Calculated properties

When Ca3Ce2PuN6 in C2/m is calculated with HSE06, the computed min. direct gap is 1.74 eV. We ran HSEsol on In32 Pb1 S31 Sn8 in P1, no. 1 and found that its computed min. direct gap is 1.06 eV, its computed band gap with SOC is 1.05 eV, its density ρ is 5.10 g/cm3 and its formation energy ΔE_cp relative to the most competing phases is 24 meV atom⁻¹. We ran HSE06 on C7H11KO9S in P-1 and found that its computed min. direct gap is 4.29 eV and its computed band gap with SOC is 4.25 eV. We ran r²SCAN+rVV10 on Cl6 Fr3 La1 in P4₂/m, no. 84 and found that its computed min. direct gap is 5.35 eV, its computed band gap with SOC is 5.25 eV and its computed smallest direct gap including spin–orbit coupling (SOC) is 5.25 eV. We ran LDA on calcite-type GaBO₃ and found that its computed min. direct gap is 4.56 eV. When huntite-type YCr₃(BO₃)₄ is calculated with r²SCAN+U, the computed min. direct gap is 3.29 eV. When NaCHN4·H2O in Pmma is calculated with HSE06, the computed min. direct gap is 6.08 eV and the computed band gap with SOC is 6.08 eV. We ran HSE06 on Fe1 O8 P2 Sn1 in P2₁/m, no. 11 and found that its computed min. direct gap is 2.25 eV and its computed band gap with SOC is 2.25 eV. We ran HSE06 on Ca2 N4 Sr1 W1 in Pbca, no. 61 and found that its computed min. direct gap is 3.72 eV, its computed band gap with SOC is 3.71 eV and its computed smallest direct gap including spin–orbit coupling (SOC) is 3.72 eV. When corundum-type In2O3 in R-3c is calculated with HSE06, the computed min. direct gap is 2.78 eV, the density ρ is 7.27 g/cm3 and the formation energy ΔE_cp relative to the most competing phases is 26 meV atom⁻¹. Experiment gives it a density of 7.311 g/cm³ (hexagonal). Experiment gives In2O3 (Ia-3) a band gap of 2.61 eV. We ran HSE06 on CsCuAlF6 in Imma and found that its computed min. direct gap is 4.69 eV. When Cu2 S4 Sn1 Tl2 in Ibam, no. 72 (at the r2SCAN geometry) is calculated with DD-r²SCANH, the computed min. direct gap is 1.51 eV. We ran HSE06 on Fr1 Mg4 P3 in P4/mmm, no. 123 and found that its computed min. direct gap is 2.09 eV, its computed band gap with SOC is 1.96 eV and its computed smallest direct gap including spin–orbit coupling (SOC) is 2.06 eV. When Rb5Nb2S4Br9 in Immm is calculated with HSE06, the computed min. direct gap is 2.71 eV and the computed band gap with SOC is 2.70 eV. We ran HSE06 on LiCd2AuS4 in Cmmm and found that its computed min. direct gap is 1.22 eV. When O1 Se3 Zn4 in P4̄3m, no. 215 is calculated with HSE06, the computed min. direct gap is 1.33 eV, the computed band gap with SOC is 1.22 eV, the density ρ is 5.39 g/cm3 and the formation energy ΔE_cp relative to the most competing phases is 126 meV atom⁻¹. When Cd1 Se4 Sn1 Tl2 in I4̄2m, no. 121 is calculated with r²SCAN+rVV10, corrected for spin-orbit coupling, the computed min. direct gap is 0.70 eV. Experiment gives it a band gap of 1.32 eV (300 K, optical absorption). When Ba5 In4 Sb6 in Pmmn, no. 59 is calculated with HSE06, the computed min. direct gap is 0.76 eV, the computed band gap with SOC is 0.67 eV and the computed smallest direct gap including spin–orbit coupling (SOC) is 0.69 eV. When I2 Sn1 Sr3 in Immm, no. 71 is calculated with HSE06, the computed min. direct gap is 0.53 eV. When CdSnAsP in Cc is calculated with HSE06, the computed min. direct gap is 0.73 eV, the computed band gap with SOC is 0.69 eV and the computed smallest direct gap including spin–orbit coupling (SOC) is 0.69 eV. We ran r2SCAN on O6 Pa1 Rh1 Ti1 in P4₂nm, no. 102 and found that its computed min. direct gap is 1.19 eV and its computed band gap with SOC is 1.11 eV. When KNb3O6(SeO3)2 in Pbcm is calculated with HSE06, the computed min. direct gap is 3.91 eV and the computed band gap with SOC is 3.82 eV. When Pm5Co2O12 in C2/m is calculated with HSE06 (remark: 4f levels left out), the computed min. direct gap is 0.73 eV. We ran HSE06 on BaZn2Sn2O7 in I4/mmm and found that its computed min. direct gap is 3.57 eV, its computed band gap with SOC is 2.85 eV and its computed smallest direct gap including spin–orbit coupling (SOC) is 3.54 eV. We ran HSE06 on Ag1 O7 S2 in P1̄, no. 2 and found that its computed min. direct gap is 1.98 eV. When O3 Sr1 Zr1 in Cmcm, no. 63 is calculated with HSE06, the computed min. direct gap is 5.12 eV, the density ρ is 5.45 g/cm3 and the formation energy ΔE_cp relative to the most competing phases is 7 meV atom⁻¹. Experimentally, O3 Sr1 Zr1 (Pnma) has a density of 5.52 g/cm³ (theoretical (X-ray) density, alternative report). We ran HSE06 on C₁₂H₂₃Al₂NO in P1̄, no. 2 and found that its computed min. direct gap is 5.05 eV and its computed band gap with SOC is 5.03 eV. We ran HSE06 on F4 Rb1 V1 in Cmmm, no. 65 and found that its computed min. direct gap is 3.59 eV. When Bi2NiRhO8 in P2/m is calculated with HSE06, the computed min. direct gap is 0.98 eV. When Br7 Se1 Y3 in P3m1, no. 156 is calculated with HSE06, the computed min. direct gap is 4.02 eV and the computed band gap with SOC is 3.94 eV. When In1 Mo1 O3 in R3c, no. 161 is calculated with HSEsol, the computed min. direct gap is 1.73 eV, the density ρ is 7.21 g/cm3 and the formation energy ΔE_cp relative to the most competing phases is 153 meV atom⁻¹. When Ca1 O7 Ti2 Zr1 in C2, no. 5 is calculated with HSE06, the computed min. direct gap is 5.56 eV and the computed band gap with SOC is 5.41 eV.